Compound; Symmetry; System; measured; Method; Result
zinc-blende CdSe; F-43m; interstitial H; -; r2SCAN+rVV10 with HSE06 band edges; "ε(+/0) − Ev 1.51 eV; Ec − ε(+/0) 0.01 eV"
Nb-Mo compound Nb9Mo7; P4/mmm, tetragonal; -; -; r2SCAN meta-GGA; bulk modulus B0 217 GPa
scheelite-type BaMoO4; I41/a, tetragonal; -; volume 16.67 Å³/atom (298 K, diffraction); r2SCAN meta-GGA; volume per atom 16.7 Å³/atom
Zn15PtHf16O48; P1; -; -; HSE06 hybrid DFT; "calculated energy gap including spin-orbit interaction 3.53 eV; mass per unit volume 8.53 g/cm^3; energy above the convex hull of competing phases 94 meV atom⁻¹"